Calculated properties

trigonal Be1 Se2 Zn1 (P3m1); DFT (r2SCAN); formation energy per atom: -0.85 eV/atom
trigonal Pt5 Rh2 Ru7 (P3m1); r²SCAN+rVV10 (remark: doubtful: it includes the strain energy of another functional's geometry); formation energy per atom: 0.02 eV/atom
ScSi3 (I4/mmm); DFT (r2SCAN); formation energy per atom: -0.27 eV/atom
trigonal O6 Sb1 U1 Zn1 (P-31c); r²SCAN+U; formation energy per atom: -2.38 eV/atom
B2 YMg (Pm-3m); revPBE; formation energy per atom: -0.11 eV/atom; vs measured: formation enthalpy -25.3 kJ/mol (by calorimetry)
rhombohedral Nb3 Ru3 Ta2 (R3m); DFT (r2SCAN); formation energy per atom: -0.33 eV/atom
orthorhombic K2 O6 Ru1 Ta1 (Cmmm); DFT (r2SCAN); formation energy per atom: -2.15 eV/atom
ScAl2F9 (P-3m1); DFT-LDA; formation energy per atom: -3.90 eV/atom